spinel Tm$_2$MgSe$_4$ by HSEsol => density 6.07 g/cm³, energy above competing phases 5 meV/atom
BaLaCuS3 (Cmcm) by r²SCAN => density 4.78 g/cm³, energy above competing phases 9 meV/atom, cohesive energy 5.11 eV/atom
hexagonal CaCu$_5$ (P6/mmm), on the lattice of SrCu5 by GGA-PBEsol (remark: without LO-TO splitting) => top optical phonon 253 cm-1
monoclinic AlNbO$_4$, temperature: 300 by Boltzmann equation in PET-MAD, on a structure that the potential relaxed and DFT didn't => share of the lattice thermal conductivity that is tunnelling between modes at 300 K by the Boltzmann equation in a learned potential 3 %, share of the heat-carrying phonons' scattering that is by four-phonon collisions at 300 K by the Boltzmann equation in a learned potential 5 %, free path beyond which half of the heat is carried at 300 K by the Boltzmann equation in a learned potential 49.3 nm
TiO$_2$-II, (1 0 0)-oriented surface, 4.5 Å film by GGA-PBEsol => mean distance to the nearest neighbour 1.785 Å, distance between the film's outermost nuclei 4.327 Å, shortest distance between two atoms 1.773 Å
cubic RbTl$_2$GaF$_6$ (Fm$\bar{3}$m) by r²SCAN => density 6.20 g/cm³, energy above competing phases 38 meV/atom, cohesive energy 3.86 eV/atom
orthorhombic VMn$_3$O$_8$ (Pmmm) by GGA-PBE => longest distance from O to its first shell of neighbours 1.930 Å
TlSnF3 (Cm) by GGA-PBEsol => density 6.48 g/cm³
YIn3N4 (R-3m) by r²SCAN => lowest optical phonon at the zone centre (negative if imaginary) 85.84 cm⁻¹
Pt3Te4 (P-3m1) by r2SCAN+rVV10 => energy of formation -0.38 eV/atom
monoclinic RhTeCl (C2/m) by r2SCAN+rVV10 => mean electron mass 0.54 m_e
trigonal ordered Ga$_{0.5}$Al$_{0.5}$P$_{0.75}$As$_{0.25}$ (P3m1), on the lattice of In2Al2P3As by GGA-PBEsol => mean distance to the nearest neighbour 2.469 Å, mean distance from the Ga site to its 4 nearest neighbours 2.468 Å
YBr3(ClO2)2 (C2/m) by derived from perturbation theory for the dielectric response (r2SCAN) => birefringence within the layers 0.408
monoclinic LaInF$_6$ (P2$_1$/m) by r2SCAN+rVV10 => density 5.28 g/cm³, cohesive energy 5.17 eV/atom
monoclinic Y$_4$N$_2$S$_3$ (C2/m) by r²SCAN => net moment 0.00 μB/atom
orthorhombic NbOF$_3$ (Imm2), (0 1 0)-oriented surface by HSE06, with the vacuum from r2SCAN+rVV10 => surface ionisation energy by HSE06 11.00 eV, surface electron affinity by HSE06 at the most stable face 5.54 eV
half-Heusler LiZnAs (F$\bar{4}$3m), -3% biaxial strain in the (001) plane by HSE06@PBE => calculated band gap 1.40 eV; vs lab value: unstrained LiZnAs (F-43m): band gap 1.51 eV (300 K, optical absorption edge)
monoclinic Ac$_2$NiPd (C2/m) by r²SCAN => density 9.58 g/cm³, cohesive energy 4.45 eV/atom, states at Fermi level 0.65 per eV per atom
rock-salt PbSe (Fm-3m), -0.5% biaxial strain in the (111) plane by PET-MAD-S 1.6 (machine-learned potential) => energy relative to the unstrained cell 0.225 meV/atom, mean in-plane stress, positive in tension -0.262 GPa
Al(SeH)Se (Pma2) by HSE06 with spin-orbit coupling => excess of the least direct gap over the band gap with spin-orbit coupling in HSE06 0.08 eV, overall share of the valence edge's spins on one axis in HSE06 100 %, valley splitting of the valence edge in HSE06 0.000 meV
2H-AlN, +2% uniaxial strain along [11-20] by GGA-PBE => hole mass (harmonic mean over directions) 0.650 m_e, energy relative to the unstrained cell 4.016 meV/atom, uniaxial stress, positive in tension 6.076 GPa
hexagonal CeZn$_6$Al$_3$ (P6/mmm) by r²SCAN => largest atomic moment 0.93 μB, magnetisation 0.00 T, size of the spin polarisation at Fermi level 0.0 %, lead of parallel spins over the best other order -23 meV per magnetic atom
B2 ZnY by GGA-PBEsol (remark: without LO-TO splitting) => top optical phonon 148 cm-1
NaSCN (Pnma) by r²SCAN => volume 18.8 Å³/atom; vs lab value: volume 19.36 Å³/atom (diffraction)
ScCr2Ga (I4/mmm) by r2SCAN+rVV10 => energy of formation -0.21 eV/atom
KDy2NiO5 (C2/m) by r²SCAN => volume 13.0 Å³/atom
galena (PbS) (Fm-3m), started as rocksalt by PET-MAD-S 1.6 (machine-learned potential) => longitudinal speed of sound in a polycrystal 3.549 km/s, transverse speed of sound in a polycrystal 1.927 km/s, elastic Debye temperature 213.9 K; vs lab value: longitudinal speed of sound 3.77 km/s (galena, mean value for mineral), transverse speed of sound 1840 m/s (cubic, 298 K), Debye temperature 220 K (calorimetric, average over 20-260 K)
2H-CuAlO2 (P63/mmc) by r²SCAN => density 5.14 g/cm³, energy above competing phases -27 meV/atom, cohesive energy 5.58 eV/atom; vs lab value: CuAlO2 (rhombohedral, R-3m): density 5.104 g/cm³ (X-ray)
trigonal OsCu$_2$Be$_3$ (P$\bar{3}$m1) by r²SCAN => density 9.48 g/cm³, energy above competing phases 109 meV/atom, cohesive energy 4.66 eV/atom, states at Fermi level 0.33 per eV per atom
NiAs-type PtSn, at 2 GPa by GGA-PBEsol (remark: without LO-TO splitting) => top optical phonon 195 cm-1
rhombohedral YScCl$_6$ (R3) by HSE => calculated least direct gap 5.67 eV
TaMo2 (I4/mmm) by WC => density of states within about 0.2 eV of the Fermi level 0.423 states/eV per atom, mean Fermi velocity 8.111 10⁵ m/s